Simulation summary

Within DFT-r2SCAN, LiIrPtAl in F-43m is found to have a formation energy of -0.84 eV per atom. Within DFT-PBEsol, Li3Sb in Fm-3m is found to have a bulk modulus of 34 GPa. Cs2P2S6 in Immm (gap: G0W0) was studied in the Bethe-Salpeter equation (on r²SCAN's bands), where its binding energy of the lowest singlet exciton by the Bethe-Salpeter equation equals 1.182 eV, its height of the first bright exciton above the lowest singlet equals 910 meV, its separation of the lowest singlet from the first that isn't dark equals 380 meV, its total oscillator strength of the first bright exciton equals 0.30 per nm³, its best-polarised oscillator strength of the first bright exciton equals 0.9 per nm³ and its height of the lowest singlet exciton above the lowest triplet equals 199.9 meV. When BeF2 (P6222) is measured, the volume is 12.43 Å³/atom (diffraction). Within r²SCAN+rVV10, BeF2 in I4/mcm is found to have a volume of 10.9 Å³ per atom. A two-dimensional (2D) nanosheet of LiOH in P4/nmm (4 layers) was studied in r²SCAN+D3(BJ), where its cleavage energy equals 0.46 J/m². Within r²SCAN+U, BeV4O8 in F-43m is found to have a largest atomic moment of 1.12 μB, a magnetisation of 0.00 T and a lead of parallel spins over the best other order of -9 meV per magnetic atom. Within DFT-r2SCAN, skutterudite Ge3Ir2S3 is found to have a mass of the holes' large polaron of 0.212 mₑ, a Fröhlich coupling α of the electrons of 0.83, a binding of the electrons' large polaron of 24.5 meV, a Fröhlich coupling α of the holes of 0.23, a binding of the holes' large polaron of 6.8 meV and a mean energy of the longitudinal polar phonons of 29 meV. TiTaAl2 in I4/mmm was studied in DFT-PBEsol, where its formation energy equals -0.33 eV per atom. Within DFT-PBEsol, Ga4P3As in P-4m2 is found to have a lowest optical phonon at the zone centre (negative if imaginary) of 73.53 cm⁻¹, a mean lattice thermal conductivity at 300 K of 40.99 W/(m K), a lattice thermal conductivity across the c axis at 300 K of 44.39 W/(m K), a lattice thermal conductivity along the c axis at 300 K of 34.19 W/(m K) and a mean lattice thermal conductivity at 300 K with a single isotope of each element of 42.46 W/(m K). Within DFT-PBEsol, Cd2TiSnO6 in R3 is found to have a static dielectric constant of 17.5. Within DFT-r2SCAN, RbAsF6 in R-3 is found to have a density of 3.79 g/cm³, an energy above competing phases of -256 meV/atom and a cohesive energy of 3.77 eV/atom. Within DFT-PBE, the (001) surface plane of iron pyrite (FeS2) (5.3 Å film) (remark: doubtful) is found to have a surface electron affinity of 4.00 eV. Experimentally, HoVO4 (I41/amd) has a static permittivity of 13.3 (polycrystal, microwave dielectric measurement). Within DFT-r2SCAN, zircon-type HoVO4 is found to have a static dielectric constant of 11.0. Within DFT-r2SCAN, Dion–Jacobson layered perovskite RbSr2Ta3O10 is found to have a density of 6.78 g/cm³ and a cohesive energy of 6.72 eV/atom. Ir5Cu3 in P-6m2 was studied in DFT-r2SCAN, where its bulk modulus equals 273 GPa. YTaSi2 in Pmc21 was studied in revTPSS (remark: doubtful: it includes the strain energy of another functional's geometry), where its formation energy equals -0.63 eV per atom. Within anisotropic Eliashberg theory in PBEsol, Ti2NbB2 in P4/mbm is found to have a superconducting temperature by anisotropic Eliashberg theory of 3.9 K. LiAgSn2Te3 in R3m was studied in DFT-PBE, where its volume equals 29.4 Å³ per atom. Within DFT-PBEsol, Al3InP4 in P-43m is found to have a highest zone-centre vibration of the computed cell of 423.1 cm⁻¹ and an energy of mixing from InP and AlP in the F-43m structure of 8.553 meV/atom. In experiments on ZrNI (Pmmn), the density is 5.31 g/cm³ (FeOCl type, X-ray density, X-ray powder diffraction). α-ZrNI in Pmmn was studied in vdW-DF3-opt2, where its density equals 5.34 g/cm³ and its energy above competing phases equals -116 meV/atom. Within DFT-r2SCAN, Ti6P2N in C2/m is found to have a calculated band gap of 0.00 eV. Within DFT-r2SCAN, La3Al in Pnma is found to have a formation energy of -0.16 eV per atom. Within DFT-r2SCAN, Na2TaNbO6 in P21/c is found to have a density of 5.90 g/cm³, an energy above competing phases of 4 meV/atom and a cohesive energy of 6.17 eV/atom. ScBi2FeO6 in R3 (-0.5% biaxial strain in the (0001) plane) was studied in DFT-PBEsol, where its magnetic moment equals 0.50 μB per atom. Within DFT-r2SCAN, AlAsO4 in I41md is found to have an electron effective mass of 0.35 electron masses. LaLuMg2 in Fm-3m was studied in PBEsol with the coupling to phonons, where its Sommerfeld coefficient γ equals 13.72 mJ/(mol K²). MnGeO4 in P21/c was studied in r²SCAN+U, where its largest atomic moment equals 2.58 μB, its magnetisation equals 0.00 T and its lead of parallel spins over the best other order equals -19 meV per magnetic atom. Experimentally, RbBr (Fm-3m) has a volume of 40.65 Å³/atom (diffraction). Within the RPA on the volume (on PBEsol's orbitals), RbBr in P63/mmc is found to have a volume by the RPA of 40.06 Å³ per atom. Within r²SCAN+D4, wurtsalt ZnZrN2 in P3m1 is found to have a density of 6.29 g/cm³ and an energy above competing phases of -54 meV/atom. Within rVV10, a two-dimensional (2D) nanosheet of H2CrO2 in Cmc21 (1 layer) (remark: not the ground state) is found to have a cleavage energy of 0.84 J/m². Within DFT-PBEsol, Tl3VO4 in Imm2 is found to have a density of 7.90 g/cm³. Within an independent-particle absorption spectrum (r²SCAN+rVV10, shifted to G0W0's gap), RbSn2F5 in Imm2 (gap: G0W0, wavelength: 240, thickness: 500) (remark: on G0W0's gap) is found to have an absorption coefficient at 240 nm of 0.00 per μm, a limiting solar efficiency of a film 500 nm thick of 0.0 % and a Abbe number of 33.2.